LaTiTaGe2 in I-4m2 | r2SCAN meta-GGA | energy above hull 68 meV/atom | cohesive energy 5.52 eV/atom | states at Fermi level 0.63 per eV per atom | unenhanced Sommerfeld coefficient 7.45 mJ/(mol K²) | density 8.24 g/cm³ | formation energy with spin-orbit coupling -0.655 eV/atom
Ca4Cu5Sn3 in Cm, no. 8 | r2SCAN meta-GGA | energy above hull 80 meV/atom | cohesive energy 3.49 eV/atom | states at Fermi level 0.30 per eV per atom | unenhanced Sommerfeld coefficient 8.4 mJ/(mol K²) | density 5.41 g/cm³ | formation energy with spin-orbit coupling -0.362 eV/atom
Mg2Au6Ga in P42/mnm | r2SCAN meta-GGA | energy above hull 24 meV/atom | cohesive energy 3.35 eV/atom | states at Fermi level 0.22 per eV per atom | unenhanced Sommerfeld coefficient 4.68 mJ/(mol K²) | density 14.04 g/cm³ | formation energy with spin-orbit coupling -0.374 eV/atom
Y2IrGe6 in Cmce, no. 64 | r2SCAN meta-GGA | energy above hull 0.0 meV/atom | cohesive energy 4.93 eV/atom | states at Fermi level 0.21 per eV per atom | unenhanced Sommerfeld coefficient 4.41 mJ/(mol K²) | density 7.51 g/cm³ | formation energy with spin-orbit coupling -0.630 eV/atom
ScZr2P3 in Pnma, no. 62 | r2SCAN meta-GGA | energy above hull 17 meV/atom | cohesive energy 5.85 eV/atom | states at Fermi level 0.37 per eV per atom | unenhanced Sommerfeld coefficient 5.16 mJ/(mol K²) | density 4.78 g/cm³
Ni3As in I-4, no. 82 | r2SCAN meta-GGA | energy above hull 31 meV/atom | cohesive energy 4.37 eV/atom | states at Fermi level 0.51 per eV per atom | unenhanced Sommerfeld coefficient 4.80 mJ/(mol K²) | density 8.91 g/cm³
TlEu2Se3 in Immm, no. 71 | r2SCAN+rVV10 | energy above hull 5 meV/atom | cohesive energy 4.28 eV/atom | states at Fermi level 1.15 per eV per atom | unenhanced Sommerfeld coefficient 16.26 mJ/(mol K²) | density 7.15 g/cm³ | formation energy with spin-orbit coupling -1.726 eV/atom
YFeAl4 in Pmma, no. 51 | r2SCAN meta-GGA | energy above hull 42 meV/atom | cohesive energy 4.25 eV/atom | states at Fermi level 0.37 per eV per atom | unenhanced Sommerfeld coefficient 5.28 mJ/(mol K²) | density 4.08 g/cm³
Ni3Pt12Al in P4/mmm | r2SCAN meta-GGA | energy above hull 22 meV/atom | cohesive energy 5.60 eV/atom | states at Fermi level 1.23 per eV per atom | unenhanced Sommerfeld coefficient 46.2 mJ/(mol K²) | density 18.34 g/cm³ | formation energy with spin-orbit coupling -0.223 eV/atom
Cu2RhGe in Fmmm, no. 69 | r2SCAN meta-GGA | energy above hull 109 meV/atom | cohesive energy 4.45 eV/atom | states at Fermi level 0.52 per eV per atom | unenhanced Sommerfeld coefficient 4.92 mJ/(mol K²) | density 9.81 g/cm³
LaMn2Al2C in P4/mmm, no. 123 | r2SCAN meta-GGA | energy above hull 97 meV/atom | cohesive energy 4.46 eV/atom | states at Fermi level 0.38 per eV per atom | unenhanced Sommerfeld coefficient 5.46 mJ/(mol K²) | density 5.31 g/cm³
Y2MnZnC in P4/mmm, no. 123 | r2SCAN meta-GGA | energy above hull 0.0 meV/atom | cohesive energy 4.51 eV/atom | states at Fermi level 0.58 per eV per atom | unenhanced Sommerfeld coefficient 6.85 mJ/(mol K²) | density 5.39 g/cm³
MgCu3P2 in C2/m, no. 12 | r2SCAN meta-GGA | energy above hull 77 meV/atom | cohesive energy 3.60 eV/atom | states at Fermi level 0.20 per eV per atom | unenhanced Sommerfeld coefficient 2.82 mJ/(mol K²) | density 5.42 g/cm³
Ag6Mn3Cl14 in P3 | r2SCAN+U | energy above hull 45 meV/atom | states at Fermi level 0.29 per eV per atom | unenhanced Sommerfeld coefficient 15.6 mJ/(mol K²) | density 3.93 g/cm³
TiPdSn in P63/mmc | r2SCAN meta-GGA | energy above hull 92 meV/atom | cohesive energy 4.56 eV/atom | states at Fermi level 0.56 per eV per atom | unenhanced Sommerfeld coefficient 3.99 mJ/(mol K²) | density 8.53 g/cm³ | formation energy with spin-orbit coupling -0.540 eV/atom
Ti2CuIn in P4/mmm, no. 123 | r2SCAN meta-GGA | energy above hull 50 meV/atom | cohesive energy 4.09 eV/atom | states at Fermi level 0.60 per eV per atom | unenhanced Sommerfeld coefficient 5.64 mJ/(mol K²) | density 6.80 g/cm³
Mg2Hg2IO6 in C2/m, no. 12 | r2SCAN meta-GGA | energy above hull 82 meV/atom | cohesive energy 3.32 eV/atom | states at Fermi level 0.05 per eV per atom | unenhanced Sommerfeld coefficient 1.2 mJ/(mol K²) | density 6.40 g/cm³ | formation energy with spin-orbit coupling -1.244 eV/atom
Ba2Pd4GaSn3 in P-4m2, no. 115 | r2SCAN meta-GGA | energy above hull 36 meV/atom | cohesive energy 4.03 eV/atom | states at Fermi level 0.64 per eV per atom | unenhanced Sommerfeld coefficient 15.2 mJ/(mol K²) | density 7.85 g/cm³ | formation energy with spin-orbit coupling -0.719 eV/atom
Li4CeSc3S8 in R-3m, no. 166 | r2SCAN meta-GGA | energy above hull 40 meV/atom | cohesive energy 4.88 eV/atom | states at Fermi level 0.12 per eV per atom | unenhanced Sommerfeld coefficient 4.3 mJ/(mol K²) | density 3.04 g/cm³
Mg2Zn3 in Cmce, no. 64 | r2SCAN meta-GGA | energy above hull 49 meV/atom | cohesive energy 1.67 eV/atom | states at Fermi level 0.21 per eV per atom | unenhanced Sommerfeld coefficient 2.50 mJ/(mol K²) | density 4.64 g/cm³
cubic platinum dibismuthide (PtBi2) | r2SCAN+rVV10 | energy above hull 7 meV/atom | cohesive energy 4.01 eV/atom | states at Fermi level 0.27 per eV per atom | unenhanced Sommerfeld coefficient 1.89 mJ/(mol K²) | density 13.34 g/cm³ | formation energy with spin-orbit coupling -0.190 eV/atom [measured: Sommerfeld coefficient 2.001 mJ/(mol K²) (by relaxation calorimetry, on a single crystal), density 13.526 g/cm³ (pyrite, 298 K)]
Ti2V2N3 in C2/m, no. 12 | r2SCAN meta-GGA | energy above hull 72 meV/atom | cohesive energy 6.23 eV/atom | states at Fermi level 0.49 per eV per atom | unenhanced Sommerfeld coefficient 7.98 mJ/(mol K²) | density 5.60 g/cm³
K4IO6 in R-3c, no. 167 | r2SCAN meta-GGA | energy above hull 39 meV/atom | cohesive energy 3.20 eV/atom | states at Fermi level 0.52 per eV per atom | unenhanced Sommerfeld coefficient 13.5 mJ/(mol K²) | density 3.23 g/cm³ | formation energy with spin-orbit coupling -1.220 eV/atom
MgZr4InN2 in P-6m2, no. 187 | r2SCAN meta-GGA | energy above hull 49 meV/atom | cohesive energy 5.66 eV/atom | states at Fermi level 0.52 per eV per atom | unenhanced Sommerfeld coefficient 9.84 mJ/(mol K²) | density 6.20 g/cm³
Sc7P3 in P63mc | r2SCAN meta-GGA | energy above hull 9 meV/atom | cohesive energy 4.90 eV/atom | states at Fermi level 0.56 per eV per atom | unenhanced Sommerfeld coefficient 13.2 mJ/(mol K²) | density 3.42 g/cm³
K3Ag2Cl7 in I4/mmm, no. 139 | r2SCAN+rVV10 | energy above hull 9 meV/atom | cohesive energy 3.00 eV/atom | states at Fermi level 0.17 per eV per atom | unenhanced Sommerfeld coefficient 4.8 mJ/(mol K²) | density 3.03 g/cm³
Ti5BSb3 in P6_3/mcm, no. 193 | r2SCAN meta-GGA | energy above hull 2 meV/atom | cohesive energy 4.81 eV/atom | states at Fermi level 0.37 per eV per atom | unenhanced Sommerfeld coefficient 7.83 mJ/(mol K²) | density 6.76 g/cm³ | formation energy with spin-orbit coupling -0.668 eV/atom
La2Y3Ag3 in Immm, no. 71 | r2SCAN meta-GGA | energy above hull 53 meV/atom | cohesive energy 3.79 eV/atom | states at Fermi level 1.17 per eV per atom | unenhanced Sommerfeld coefficient 22.16 mJ/(mol K²) | density 6.64 g/cm³
Ir3PtGe6 in R3, no. 146 | r2SCAN meta-GGA | energy above hull 93 meV/atom | cohesive energy 5.28 eV/atom | states at Fermi level 0.46 per eV per atom | unenhanced Sommerfeld coefficient 10.9 mJ/(mol K²) | density 10.98 g/cm³ | formation energy with spin-orbit coupling -0.238 eV/atom
MgAuZn in P6_3/mmc, no. 194 | r2SCAN meta-GGA | energy above hull 0.0 meV/atom | cohesive energy 2.62 eV/atom | states at Fermi level 0.26 per eV per atom | unenhanced Sommerfeld coefficient 1.86 mJ/(mol K²) | density 9.35 g/cm³ | formation energy with spin-orbit coupling -0.431 eV/atom
ZrV3C in Pnma, no. 62 | r2SCAN meta-GGA | energy above hull 100 meV/atom | cohesive energy 5.78 eV/atom | states at Fermi level 0.85 per eV per atom | unenhanced Sommerfeld coefficient 10.00 mJ/(mol K²) | density 6.54 g/cm³
Ba2HfAs3 in Cmcm, no. 63 | r2SCAN+rVV10 | energy above hull 8 meV/atom | cohesive energy 4.67 eV/atom | states at Fermi level 0.17 per eV per atom | unenhanced Sommerfeld coefficient 2.34 mJ/(mol K²) | density 6.26 g/cm³ | formation energy with spin-orbit coupling -1.287 eV/atom